Calculated properties

1. Hf3ZrB4 (Cm, #8): optB86b-vdW (remark: doubtful: it includes the strain energy of another functional's geometry) heat of formation -0.7 eV/atom
2. Pd2AgSn (P4/mmm): DFT-PBEsol heat of formation -0.3 eV/atom
3. TaMnPt6 (P4/mmm, #123): PET-OMat-S (machine-learned potential) heat of formation -0.6 eV/atom
4. KY(SeO4)2 (C2/m): DFT-r2SCAN heat of formation -1.7 eV/atom
5. Ba4N2ClF (R-3m, #166): r²SCAN+rVV10 heat of formation -1.8 eV/atom
6. AgCoPaO4 (Imma, #74): r²SCAN+U heat of formation -2.3 eV/atom
7. La2BeO4 (Pnma, #62): DFT-r2SCAN heat of formation -3.5 eV/atom
8. V5Zn2 (I4/mmm, #139): DFT-r2SCAN heat of formation 0.0 eV/atom
9. SrTiF6 (R-3m, #166): DFT (LDA) heat of formation -3.9 eV/atom
10. YGa (Cmcm, #63): MS2 heat of formation -0.7 eV/atom; vs lab value: formation enthalpy -140 kJ/mol, or -0.74 eV/atom (powder, high-temperature direct synthesis calorimetry)
11. AgBSSe (I2_12_12_1, #24): DFT (LDA) (remark: doubtful: it includes the strain energy of another functional's geometry) heat of formation -0.2 eV/atom
12. ScTi4CoPd14 (P4/mmm): DFT-PBEsol heat of formation -0.7 eV/atom
13. CaCu2O2 (I41/amd): r²SCAN+U+rVV10 heat of formation -1.6 eV/atom
14. L12 ScAl3: DFT-r2SCAN heat of formation -0.5 eV/atom; vs lab value: formation enthalpy -174 kJ/mol (L12 ordered cubic, 300 K)
15. HgGaTeI3 (P1): r²SCAN+rVV10 heat of formation -0.4 eV/atom
16. Th2H2TeSe2 (R-3m): r²SCAN+rVV10 heat of formation -1.4 eV/atom
17. Sc4Os7Ge6 (Im-3m, #229): DFT-r2SCAN heat of formation -0.5 eV/atom
18. Sc2Fe9Ga8 (R-3m, #166): DFT-r2SCAN heat of formation -0.3 eV/atom
19. Co2SiGe (Cm, #8): BEEF-vdW heat of formation -0.3 eV/atom
20. Pt3AuZn8 (I4/mmm, #139): DFT-r2SCAN heat of formation -0.3 eV/atom
21. Zr2CuHg (P4/mmm, #123): DFT-r2SCAN heat of formation -0.1 eV/atom
22. Dy3MgMn4Si4 (P4mm): DFT-r2SCAN heat of formation -0.6 eV/atom
23. InGa3BBi5 (R3m, #160): DFT-PBEsol heat of formation 0.3 eV/atom
24. Hf5Sn2N4 (P-6m2, #187): DFT-r2SCAN heat of formation -1.4 eV/atom